r2SCAN+rVV10 run on Th2AsON (No. 156) finished: bulk modulus K = 139 GPa
DFT-PBEsol run on rock salt SnAs finished: bulk modulus K = 74 GPa
DFT-r2SCAN run on Co2CrAl (No. 225) finished: bulk modulus K = 216 GPa
DFT-r2SCAN run on Pd4Pt2Sn (No. 12) finished: bulk modulus K = 199 GPa
r2SCAN+rVV10 run on KLaSiS4 (No. 4) finished: bulk modulus K = 25 GPa
DFT-r2SCAN run on BaIr2Cu (No. 160) finished: bulk modulus K = 96 GPa
DFT-PBEsol run on Sc4InAl (No. 187) finished: bulk modulus K = 74 GPa
MS2 run on pyrochlore Y2Ti2O7 (No. 227) finished: bulk modulus K = 201 GPa; vs experiment: bulk modulus = 204 GPa (high-pressure X-ray diffraction)
PET-OMat-S (machine-learned potential) run on RhCu5 (No. 155) finished: bulk modulus K = 156 GPa
MEAM (force field) run on Mn3Co2Ni7 (No. 47) finished: bulk modulus K = 179 GPa
DFT-PBEsol run on TaNb2MoP4 (No. 156) finished: bulk modulus K = 212 GPa
rVV10 run on AlB2-type TaB2 (P6/mmm) finished: bulk modulus K = 301 GPa; vs experiment: bulk modulus = 336.3 GPa (AlB2-type hexagonal, powder, equation of state from high-pressure X-ray diffraction)
SevenNet-l3i5 (machine-learned potential) run on Ag4Al (Immm) finished: bulk modulus K = 92 GPa
DFT-r2SCAN run on Ga3Se4 (No. 227) finished: bulk modulus K = 64 GPa
DFT-r2SCAN run on LiAgC2 (No. 187) finished: bulk modulus K = 44 GPa
DFT-r2SCAN run on Cu2ZrGa (No. 194) finished: bulk modulus K = 141 GPa
revPBE+D3 run on rock salt AgBr (No. 225) finished: bulk modulus K = 47 GPa; vs experiment: bulk modulus = 40.8 GPa (single crystal, 298 K, from single-crystal elastic constants)
DFT-r2SCAN run on EuNiIn4 (Cmcm) finished: bulk modulus K = 62 GPa
PET-MAD-S 1.6 (machine-learned potential) run on Ru4Bi7Pb (No. 8) finished: bulk modulus K = 97 GPa
DFT-PBEsol run on K2Te5 (C2/m) finished: bulk modulus K = 20 GPa
DFT-r2SCAN run on Cu5Al9TiS20 (No. 166) finished: bulk modulus K = 95 GPa
DFT-r2SCAN run on Li2BC5 (No. 63) finished: bulk modulus K = 175 GPa
DFT-PBEsol run on δ-Pd2Al3 (P-3m1) finished: bulk modulus K = 140 GPa
DFT-r2SCAN run on Co2RhSi (F-43m) finished: bulk modulus K = 224 GPa